Calculated properties

| Compound | Symmetry | lab value | Theory | Result |
|---|---|---|---|---|
| Tl2SeI4 | I4/mmm | - | DD-RSH-CAM | computed VBM–CBM gap 2.34 eV |
| beta-WSi2 | - | WSi2 (hexagonal, P6222): band gap 0.4 eV (film, from temperature dependence of resistivity, resistivity versus temperature) | HSE06 | computed VBM–CBM gap 0.42 eV |
| breithauptite (NiSb) | - | volume 17.22 Å³/atom (diffraction) | r2SCAN | V/N 17.1 Å3/atom |
| YCu4P3 | P4/nmm | - | r2SCAN | ratio of absorption cross-section to particle volume for a small sphere suspended in water at wavelengths of 400 to 700 nm 11 μm²/μm³; ratio of absorption cross-section to particle volume for a small sphere suspended in water at wavelengths of 700 to 1350 nm 3.6 μm²/μm³ |